Calculated properties

With PBEsol+DMFT, we obtain for Nb2CS2 [R-3m] (+1.6% uniaxial strain along [11-20], other dimensions held) an electronic specific-heat coefficient γ of 4.180 mJ/(mol K²).
Calculations on CaRhC [P42/mmc] with PBEsol+DMFT yield an electronic specific-heat coefficient γ of 4.587 mJ/(mol K²).
Calculations on Ca1 Co1 Ge1 Si2 [I4mm] with PBEsol+DMFT yield an electronic specific-heat coefficient γ of 5.025 mJ/(mol K²).
Calculations on Al5 Rh3 [Cmm2] with PBEsol+DMFT yield an electronic specific-heat coefficient γ of 7.904 mJ/(mol K²).
With PBEsol+DMFT, we obtain for the (0001) facet of N2 V3 [R3̄c] (9.4 Å thick film) an electronic specific-heat coefficient γ of 16.670 mJ/(mol K²).
With PBEsol+DMFT, we obtain for V2Pt [I4/mmm] an electronic specific-heat coefficient γ of 12.633 mJ/(mol K²).
With PBEsol+DMFT, we obtain for Ba2 Cu1 O3 [Immm] an electronic specific-heat coefficient γ of 1.974 mJ/(mol K²).
Calculations on the (001) surface of CoSe2 [C2/m] (8.0 Å film) with PBEsol+DMFT yield an electronic specific-heat coefficient γ of 3.558 mJ/(mol K²).
With PBEsol+DMFT, we obtain for the (001) facet of Fe2 Ni1 Se4 [C2/m] (5.2 Å thick film) an electronic specific-heat coefficient γ of 23.044 mJ/(mol K²).
With PBEsol+DMFT, we obtain for Cr2Au3Cu [P4/mmm] (on the lattice of Cr2Co3Cu) an electronic specific-heat coefficient γ of 17.268 mJ/(mol K²).
Experiment gives FeB4 (Pnnm) a Sommerfeld coefficient of 10.2 mJ/(mol K²) (from the specific heat). Calculations on FeB4 [Immm] with PBEsol+DMFT yield an electronic specific-heat coefficient γ of 2.250 mJ/(mol K²).
Calculations on Rh2Co3 [I4/mmm] (at 4 GPa) with PBEsol+DMFT yield an electronic specific-heat coefficient γ of 58.35 mJ/(mol K²).